1. Au2Ag3 (R-3m): EAM (force field) K_0 122 GPa
2. monoclinic BaGa₄Se₇ (Pc): r²SCAN index of refraction for b-polarized light 2.490, refractive index n for polarisation along θ = 1° from z, φ = 180° from x 2.506, refractive index n_a (E ∥ a) 2.570 [experimental value: refractive index = 2.5047 (at 1045 nm, middle principal value)]
3. triclinic Tl₄Ta₂S₁₁ (P1̄): MS2 formation enthalpy -0.58 eV atom⁻¹
4. cubic CuFeF₆ (Fm3̄m): r2SCAN+U elastic stiffness constant C11 279 GPa, elastic stiffness constant C12 33.9 GPa, elastic stiffness constant C44 30.4 GPa
5. Nb2RhPt (I4/mmm): r²SCAN (remark: metallic, and in good metals electrons carry most of the heat) ratio of bulk modulus to shear modulus 2.46, longitudinal wave velocity 5.45 km/s, shear sound velocity 2.80 km/s, mean sound velocity v_m 3.14 km/s, Debye temp. 372 K, κ_min 0.97 W/m·K
6. rhombohedral Hg₃S₂Se (R3m), using the Cd₃S₂Se cell parameters: PET-OMat-S (machine-learned potential) second-order elastic constant C44 13.62 GPa, Poisson's ratio (Voigt–Reuss–Hill average) 0.371, polycrystalline P-wave velocity 3.162 km/s, transverse wave speed c_T in a polycrystalline solid 1.434 km/s, elastic Debye temperature θ_D 159.7 K
7. rhombohedral Cu₃AuO₂ (R3̄m), temperature: 300: derived from AMSET without the carriers' screening of phonons (r2SCAN's bands fitted to HSE06's, with spin-orbit coupling), and from the phonons' Boltzmann equation (r2SCAN+U) maximum p-type thermoelectric figure of merit at 600 K (κ_L scaled from 300 K) 0.34
8. rhombohedral Ag₂HfTeO₆ (R3): DD-RSH-CAM with spin-orbit coupling computed energy by which the lowest direct gap exceeds the band gap with the DD-RSH-CAM functional 0.05 eV
9. rhombohedral Y₃IrO₆ (R3̄), substitutional Mg impurity at the Y site: r2SCAN with HSE06 band edges (remark: further charges may be stable) free-to-bound emission linewidth at room temperature (electron capture in charge state 0) 0.57 eV
10. rhombohedral CsFeF₆ (R3̄m): evGW@r2SCAN computed E_g 7.26 eV
11. monoclinic HfSnW₂O₁₀ (Cm), using the HfVW₂O₁₀ cell parameters: HSE06 computed lowest direct bandgap 1.628 eV
12. YNi9In2 (P4/mbm): r²SCAN elastic stiffness constant C11 261 GPa, elastic stiffness constant C12 110 GPa, elastic stiffness constant C13 109 GPa, elastic stiffness constant C33 231 GPa, elastic stiffness constant C44 60.1 GPa, elastic stiffness constant C66 87.6 GPa
13. CoRuF6 (P1): r2SCAN+U ΔE to next VB (same spin) 0.53 eV
14. tetragonal Sc₅CBi₂Sb (P4/mmm): r²SCAN intraband plasma frequency 2.22 eV, Fermi-surface rms average of v_F 2.50 ×10⁵ m/s, electrical resistivity times electron MFP 28.1 ×10⁻¹⁶ Ω m², min. plasma freq. 1.71 eV, Drude plasma energy (maximum over directions) 2.43 eV, resistivity–mean free path product along the best axis 23.8 ×10⁻¹⁶ Ω m²
15. PtAu5 (Cmmm): r²SCAN bandwidth of hyperbolic dispersion 0.00 eV, average imaginary part of the interband relative permittivity (800–2500 nm) 27
16. monoclinic LiBa₂GaS₄ (P2₁/m), hole transport: HSE06 + spin-orbit coupling Seebeck coefficient at 900 K and a carrier concentration of 1e+18 cm⁻³ 676 μV K⁻¹, Seebeck coefficient at 900 K and a carrier concentration of 1e+19 cm⁻³ 478 μV K⁻¹, Seebeck coefficient at 900 K and a carrier concentration of 1e+20 cm⁻³ 282 μV K⁻¹, Seebeck coefficient at 900 K and a carrier concentration of 1e+21 cm⁻³ 108 μV K⁻¹